Simulation summary

monoclinic SrMg3Ag9 (C2/m, #12); r2SCAN; energy above hull (E_hull) 63 meV atom⁻¹; E_coh 2.64 eV per atom; D(E_F) 0.32 per eV per atom; γ_band 9.8 mJ/(mol K²); D_calc 7.35 g/cc
orthorhombic FrGaP (Immm, #71); r2SCAN+rVV10; energy above hull (E_hull) 36 meV atom⁻¹; D(E_F) 0.26 per eV per atom; γ_band 1.86 mJ/(mol K²); D_calc 5.36 g/cc; energy of formation including the spin-orbit interaction -0.451 eV per atom
cubic HfFeIrAl (F-43m, #216); r2SCAN; heat capacity C_v at 50 K 17.6 J/(mol K); heat capacity C_v at 100 K 51.6 J/(mol K); heat capacity C_v at 200 K 82.0 J/(mol K); heat capacity C_v at 298 K 91.2 J/(mol K); heat capacity C_v at 600 K 97.6 J/(mol K); heat capacity C_v at 1000 K 98.8 J/(mol K)
cubic Co (Pm-3n, #223); PBEsol+DMFT; γ 22.16 mJ/(mol K²) [experimental value: Co (P63/mmc): Sommerfeld coefficient = 4.73 mJ/(mol K²) (low-temperature specific heat)]
kotulskite (PdTe) (P63/mmc, #194); PBEsol+DMFT; γ 2.736 mJ/(mol K²) [experimental value: Sommerfeld coefficient = 6.3 mJ/(mol K²) (below 10 K, from the heat capacity, on a polycrystal)]
trigonal V2S3Te (P3m1, #156), with the lattice vectors of Ge2S3Te; PBEsol+DMFT; γ 43.956 mJ/(mol K²)
La5CuIn4 (P4/mmm); r2SCAN; energy above hull (E_hull) 38 meV atom⁻¹; E_coh 3.84 eV per atom; D(E_F) 0.77 per eV per atom; γ_band 18.1 mJ/(mol K²); D_calc 6.85 g/cc
orthorhombic La3NiN (Pnma, #62); r2SCAN; energy above hull (E_hull) 1 meV atom⁻¹; E_coh 4.99 eV per atom; D(E_F) 0.75 per eV per atom; γ_band 8.85 mJ/(mol K²); D_calc 6.86 g/cc
Mg7In (Fm-3m); PET-OMAD-S (machine-learned potential); lowest optical-branch frequency at the BZ center (negative for an imaginary mode) 87.89 cm^-1; directionally averaged linear coefficient of thermal expansion (CTE) at 300 K -13.62 ppm/K; thermodynamic Grüneisen parameter γ_th at 300 K -0.937; molar heat capacity at constant pressure and 300 K 191.84 J/(mol K); entropy S at T = 298.15 K 282.08 J/(mol K)
tetragonal V5Se4 (I4/m, #87), with the lattice vectors of Cr5Se4; PBEsol+DMFT; γ 18.621 mJ/(mol K²)
Zn5Ga3 (P4/mmm); r2SCAN; energy above hull (E_hull) 81 meV atom⁻¹; E_coh 1.90 eV per atom; D(E_F) 0.28 per eV per atom; γ_band 5.28 mJ/(mol K²); D_calc 7.19 g/cc
rhombohedral Nb3V3Sb2 (R32, #155); r2SCAN; energy above hull (E_hull) 45 meV atom⁻¹; E_coh 5.08 eV per atom; D(E_F) 0.42 per eV per atom; γ_band 7.92 mJ/(mol K²); D_calc 8.40 g/cc; energy of formation including the spin-orbit interaction -0.275 eV per atom
trigonal Ta3Ti3CN2 (P3m1, #156); PBEsol+DMFT; γ 11.142 mJ/(mol K²)
TaRh6Zn5 (Cmmm); r2SCAN; energy above hull (E_hull) 0.0 meV atom⁻¹; E_coh 4.58 eV per atom; D(E_F) 0.36 per eV per atom; γ_band 10.1 mJ/(mol K²); D_calc 11.37 g/cc; energy of formation including the spin-orbit interaction -0.579 eV per atom
monoclinic CrRu2 (C2/m, #12); r2SCAN; energy above hull (E_hull) 77 meV atom⁻¹; E_coh 5.28 eV per atom; D(E_F) 0.76 per eV per atom; γ_band 5.40 mJ/(mol K²); D_calc 10.53 g/cc
Fr2Ag2ZrSe4 (C222); r2SCAN+rVV10; heat capacity C_v at 50 K 123.3 J/(mol K); heat capacity C_v at 100 K 178.2 J/(mol K); heat capacity C_v at 200 K 209.7 J/(mol K); heat capacity C_v at 298 K 216.9 J/(mol K); heat capacity C_v at 600 K 222.3 J/(mol K); heat capacity C_v at 1000 K 224.1 J/(mol K)